Computed values

GGA-PBEsol predicts that tetragonal RaNH (#107) has a density of 7.21 g/cm3.
r2SCAN+rVV10 predicts that PbSb2Te4 (R-3m) has a density of 6.92 g/cm3, an E_hull (compound itself excluded from the hull) of -4 meV per atom and a cohesive energy of 2.88 eV/atom.
LAK predicts that V_{Ni}^{0} in 1T-NiTe2 (supercell of 27 atoms) has an electronic density of states near the Fermi level (within about 0.4 eV) of 0.514 states/eV per atom.
r2SCAN+rVV10 gives tetragonal LiCeON (#129) a net magnetic moment μ of 0.00 μB per atom.
Experiment gives HfN (Fm-3m) a plasma energy of 8.01 eV (film, 295 K, Drude-Lorentz fit to published optical spectra). GGA-PBEsol predicts that rock-salt HfN (Fm-3m) has an electronic density of states near the Fermi level (within about 0.2 eV) of 0.301 states/eV per atom, an average electron speed at the Fermi level of 11.02 10⁵ m/s, a direction-averaged Drude plasma frequency of 9.325 eV and a direction-averaged ρλ of 6.459 10⁻¹⁶ Ω m².
r²SCAN gives Sr2(BH4)I3 (P3m1) a formation energy from the elements of -1.08 eV/atom.
r²SCAN predicts that monoclinic LiFeF4 (#5) has a net magnetic moment μ of 0.28 μB per atom.
r²SCAN gives rhombohedral CsSbF6 (#148) an energy gain upon hole self-trapping of 1.60 eV and a depth of the in-gap state of the self-trapped hole of 4.26 eV.
r²SCAN gives orthorhombic TaNiH (#36) a density of 12.79 g/cm3, a cohesive energy of 5.13 eV/atom and a DOS at the Fermi level of 0.652 per eV per atom.
DFT-LDA predicts that α-Ta2C has a min. optical phonon freq. at Γ (imag. as negative) of 130.8 cm⁻¹.
PBE+D3(BJ) predicts that orthorhombic SiO2 (#33) (+3.6% [001] uniaxial strain, lateral dimensions fixed) has a hole effective mass (harmonic mean over directions) of 2.801 m₀, an E_strained − E_unstrained of 3.344 meV per atom and a uniaxial stress (tension positive) of 2.386 GPa.
r²SCAN gives MgIrGe (Pnma) a density of 9.81 g/cm3, a cohesive energy of 4.77 eV/atom and a DOS at the Fermi level of 0.36 per eV per atom.
DD-RSH-CAM with spin-orbit coupling predicts that SbSeI (Pnma) has a calculated DD-RSH-CAM minimum direct gap minus fundamental gap of 0.03 eV.
PBE+D3(BJ) gives a sheet of WMoTe4 (Pmn21) (4 layers) a cleavage energy Ecl of 0.60 J/m^2.
derived from HSE06 and from r2SCAN's bands fitted to HSE06's (with spin-orbit coupling) predicts that tetragonal Li6MgO4 (#137) (temperature: 300, bands: hse06, carriers: holes, doping: 19) has a calculated band-gap energy (incl. SOC) of 6.31 eV.
r²SCAN gives KTa4O9F3 (P213) a net magnetic moment μ of 0.00 μB per atom.
GLLB-SC gives tetragonal BaO2 (-1% [100] uniaxial strain) a hole effective mass (harmonic mean over directions) of 3.295 m₀.
Measurements on SrPd2 (Fd-3m) find a volume of 19.97 Å³/atom (diffraction). GGA-PBEsol predicts that cubic Laves phase SrPd2 has a cell volume per atom of 19.6 Å³ per atom.
Experimentally, PtGa2 (Fm-3m) has a resistivity of 19.05 μΩ cm (single crystal, 293 K, four-probe). r²SCAN gives fluorite-type PtGa2 (#225) a ρ(300 K) of 10.9 μΩ·cm.
r²SCAN predicts that tetragonal YbOs2Si2 (#139) has a modulus of rigidity (G) of 83 GPa and a Young modulus of 213 GPa.
r²SCAN gives triclinic ordered SrCd0.5Zn1.5O3 (#1) a density of 5.36 g/cm3 and a cohesive energy of 4.16 eV/atom.
r²SCAN gives tetragonal LiOsBr2F4 (#87) a formation energy from the elements of -1.76 eV/atom.
r²SCAN gives cubic Nd2ZnGa (#225) a cell volume per atom of 25.0 Å³ per atom.
r²SCAN predicts that orthorhombic TcIr3PtBe3 (#38) has a site magnetic moment (max.) of 1.10 μ_B, a saturation magnetization of 0.00 T, an absolute spin polarisation at the Fermi level of 0.0 % and an energy advantage of parallel spin alignment over the best alternative arrangement of -103 meV per magnetic atom.
a learned potential, on a structure that the potential relaxed and DFT didn't predicts that rhombohedral Cs20K6Si6O25 (#148) has a volume of the MLFF-optimized structure without DFT optimization of 23.66 Å³ per atom, a MLFF formation energy E_form of the MLFF-optimised structure without DFT re-optimisation of -2.152 eV/atom and a ML-potential decomposition energy (negative if stable, structure relaxed by the potential and not by DFT) of 46 meV per atom.
Experiment gives unstrained BAs (F-43m) a smallest direct gap of 4.12 eV (298 K, ellipsometry). GGA-PBE gives cubic BAs (F-43m) (+0.8% biaxial strain in the (111) plane) a calculated lowest direct band-gap energy E_dir of 3.173 eV.
r2SCAN+rVV10 predicts that LaThI6 (Pm) has a formation energy from the elements of -1.54 eV/atom.
r²SCAN gives monoclinic BiGaO3 (#7) a density of 8.32 g/cm3, an E_hull (compound itself excluded from the hull) of 28 meV per atom and a cohesive energy of 4.40 eV/atom.
GGA-PBE gives ZrSnS4 (P2/m) a cell volume per atom of 27.4 Å³ per atom.
r²SCAN gives hexagonal FeRu3 (#194) a site magnetic moment (max.) of 2.59 μ_B, a saturation magnetization of 0.22 T, an absolute spin polarisation at the Fermi level of 16 % and an energy advantage of parallel spin alignment over the best alternative arrangement of 6 meV per magnetic atom.
r2SCAN+rVV10 gives hexagonal RbHgCl3 (#194) a formation energy from the elements of -1.42 eV/atom.
PBE+D3(BJ) predicts that O substituting for Br in Cd2Cl3Br (P3m1) (1 in 4) has a substitution energy E_sub of 1.94 eV.